Formula	Space group	Case	Method	Remark	Result	experiment
ZrTi6Mo2	No. 164	-	r²SCAN	-	shortest Ti–Mo bond length 2.53 Å; Ti–Ti nearest-neighbor distance 2.69 Å; shortest Zr–Ti bond length 2.91 Å	-
RbNaMgO2	No. 15	-	r²SCAN	-	conduction-band effective mass 0.38 m_e	-
Ga5P3As2	R3m	on the lattice of In5P3As2	r2SCAN+rVV10	-	calculated electronic band gap 0.00 eV	unstrained GaAs0.4P0.6 (alloy, F-43m): band gap 2.1 eV (300 K)
Cd4SbAsCl2	No. 82	-	PET-OMat-S (machine-learned potential)	-	lowest zone-centre optic mode frequency (negative when imaginary) 10.06 cm^-1	-
alpha-gallium(III) nitride	-	B replacing Ga complexed with O replacing N	HSE	-	net magnetic moment of the defect with charge +1 0 Bohr magnetons	-
C8H16Cl2S2Se	No. 15	-	r2SCAN+rVV10	-	occupied Cl 3p band centre relative to the VBM -2.16 eV	-
LaZnAsO	No. 166	T = 600 K	r²SCAN	-	phonon frequency below which 50% of the heat is carried for a grain size of 100 nm 63 cm^-1; phonon frequency below which 90% of the heat is carried for a grain size of 100 nm 132 cm^-1	-
Ag3CuF8	No. 21	-	r²SCAN	without LO-TO splitting	top zone-centre optical mode 482 cm^-1	-
Sr2ZnBi5	No. 107	-	r2SCAN+rVV10	-	L* (CIELAB colour) 86; redness (a*) 2; b* (CIELAB color) 5; chroma C* 6	-
monoclinic NiCo2Se4	C2/m	(100) surface, ending in half a plane of Ni over 2 Se	r²SCAN	-	mean in-plane tensile surface stress 0.8 N/m	-
CsCl-type MgRh	Pm-3m	-	r²SCAN	-	shortest Mg–Rh bond length 2.68 Å	-
Co2FeGeO6	No. 146	-	r2SCAN+U	-	high-frequency edge of the phonon DOS 713 cm^-1; highest long-wavelength LO phonon frequency ωLO 713 cm^-1; phonon band center 402 cm^-1; Debye temperature from the mean phonon frequency 772 K; largest phonon band gap 27 cm^-1; ZPE 74.8 meV atom⁻¹	-
Co3Pt6Ni2Pd	No. 2	-	vdW-DF-cx	-	N(E) within ~0.4 eV of EF 1.288 states/eV per atom; spin polarisation near the Fermi level -55.93 %; largest atomic spin magnetic moment 1.917 Bohr magnetons	-
KLiBiCl5	No. 15	-	r2SCAN+rVV10	-	ΔE_hull 42 meV atom⁻¹; E_coh 3.17 eV/atom; mass per unit volume 3.13 g cm⁻³; ΔHf (incl. SOC) -1.658 eV/atom	-
Sc2AsPSe6Te2	No. 1	-	HSE	-	calculated Eg^dir 1.154 eV	-
Gd3Ag3Ge2Si	No. 189	-	r²SCAN	-	density of states at the Fermi energy 0.082 per eV per atom	-
DyCo2B2	No. 139	-	r²SCAN	-	vibrational Helmholtz free energy at 50 K 64 meV atom⁻¹; vibrational Helmholtz free energy at 100 K 62 meV atom⁻¹; vibrational Helmholtz free energy at 200 K 52 meV atom⁻¹; vibrational Helmholtz free energy at 298 K 35 meV atom⁻¹; vibrational Helmholtz free energy at 600 K -54 meV atom⁻¹; vibrational Helmholtz free energy at 1000 K -229 meV atom⁻¹	-
LaY2Au6	No. 71	-	r²SCAN	-	N(EF) with SOC 0.49 per eV per atom	-
Cs6AgAu3I2	No. 107	-	MACE-MPA-0+D3(BJ) (machine-learned potential)	-	polycrystalline shear modulus in the Voigt-Reuss-Hill approximation 7.49 GPa; isotropic Young's modulus in the Voigt–Reuss–Hill (VRH) scheme 18.90 GPa; highest Gamma-point phonon wavenumber of the calculated cell 78.46 cm^-1; ΔH_mix relative to Cs3Au2I (P4/mmm) and Cs3Ag2I (P4/mmm) 0.732 meV atom⁻¹; Voigt-Reuss-Hill Poisson ratio ν_VRH 0.261; longitudinal sound velocity vl (polycrystalline) 1.985 km s⁻¹	-
pseudo-orthorhombic CAS2	-	-	r²SCAN	signs depend on the cell's orientation	electronic contribution to the Pockels coefficient r32 -0.07 pm/V; electronic contribution to the Pockels coefficient r61 0.07 pm/V; electronic contribution to the Pockels coefficient r22 0.04 pm/V; electronic contribution to the Pockels coefficient r43 -0.07 pm/V; electronic contribution to the Pockels coefficient r52 -0.01 pm/V; electronic contribution to the Pockels coefficient r63 -0.01 pm/V	-
C3H6AgClN4	No. 62	-	r2SCAN+rVV10	-	formation enthalpy -0.01 eV/atom	-
BaCe2CoN4	No. 63	-	r²SCAN	-	electron density-of-states effective mass 11 m_e; electron effective density of states (Nc) at 300 K 9.6e+20 cm^-3; spacing of the two lowest conduction bands in the spin channel of the CBM 0.00 eV; mh* 4.1 m_e; hole density-of-states effective mass 8.6 m_e; effective density of states for holes at T = 300 K 6.3e+20 cm^-3	-
C8H16CuN4O2	No. 2	-	r2SCAN+rVV10	-	ΔE_hull 179 meV atom⁻¹; E_coh 4.35 eV/atom; mass per unit volume 1.65 g cm⁻³	-
Hf3Cr2In3	No. 71	FM ordering	GGA-PBEsol	-	N(E) within ~0.4 eV of EF 0.876 states/eV per atom; spin polarisation near the Fermi level -17.82 %; largest atomic spin magnetic moment 2.050 Bohr magnetons	-